Computed values

## Fe3Ni in Pm-3n
r2SCAN results
principal EFG component Vzz at the Fe site: -4.16 ×10²¹ V/m²
asymmetry parameter of the electric field gradient at Fe: 0.00
principal EFG component Vzz at the Ni site: 0.00 ×10²¹ V/m²

## C12H12CoN10O10S2 in P-1
r2SCAN+rVV10 results
net magnetization: 0.071 T

## RbPmTe4 in P4/nbm
r2SCAN+rVV10 results
basal-plane hole effective mass: 0.27 m0
c-axis hole effective mass: 32 m0

## C24H34CoN2O10 in P-1
r2SCAN+rVV10 results
dNN(H–O): 0.98 Å
dNN(H–C): 1.08 Å
dNN(C–O): 1.22 Å
dNN(N–C): 1.34 Å
closest C–C contact distance: 1.38 Å
dNN(Co–O): 2.10 Å

## Zr2NiRuSb2 in I-42d, free carriers (electrons)
HSE06 with spin–orbit coupling results
thermopower at 600 K for a doping level of 1e+18 cm⁻³: -591 μV/K
thermopower at 600 K for a doping level of 1e+19 cm⁻³: -394 μV/K
thermopower at 600 K for a doping level of 1e+20 cm⁻³: -206 μV/K
thermopower at 600 K for a doping level of 1e+21 cm⁻³: -68 μV/K

## NaSmP2S6 in P21/c
PBEsol results
cell volume per atom: 21.5 Å^3/atom
measured: volume = 21.80 Å³/atom (diffraction)

## RbZn2BO3Br2 in R32
PBEsol results
elastic stiffness c13: 19.97 GPa
elastic stiffness c33: 29.83 GPa
elastic stiffness c44: 6.57 GPa
Poisson's ratio (Voigt–Reuss–Hill average): 0.328
longitudinal wave velocity of the polycrystalline aggregate: 3.838 km s⁻¹
speed of sound (shear waves, polycrystal): 1.942 km s⁻¹

## zirconium(IV) sulfide(0001) slab in R-3m, S-terminated, with Zr, S and S beneath
r2SCAN+rVV10 results
cleavage energy per unit area: 17.5 meV/Å²
direction-averaged surface stress (tensile positive): 0.0 N/m

## Cs2MnSiO4 in Cmc21
r2SCAN with spin–orbit coupling results
magnetocrystalline anisotropy constant: 0.022 MJ/m³
magnetic anisotropy ΔE: 0.021 meV per magnetic atom

## ZnGa4 in P-421c
r2SCAN results
absolute value of the nuclear quadrupole coupling constant of gallium: 13.0 MHz
highest pure quadrupole resonance frequency of gallium: 7.19 MHz

## Y2MnFeGe2C in Cm
r2SCAN results
intraband plasma frequency: 1.86 eV
√⟨v_F²⟩: 2.35 ×10⁵ m/s
resistivity–mean free path product (ρλ): 35.5 ×10⁻¹⁶ Ω m²
minimum plasma frequency: 1.74 eV
largest intraband plasma frequency: 2.06 eV
ρ × λ (best axis): 28.5 ×10⁻¹⁶ Ω m²

## Sc3Si5 in P-62m
r2SCAN results
remark: metallic, and in good metals electrons carry most of the heat
κe (Wiedemann–Franz, 300 K): 18 W/(m·K)
Pugh's ductility index (B/G): 1.30
longitudinal sound velocity: 7.76 km s⁻¹
transverse sound velocity: 4.79 km s⁻¹
mean sound speed: 5.28 km s⁻¹
Debye temperature: 615 K
lower limit of lattice thermal conductivity: 1.5 W/(m·K)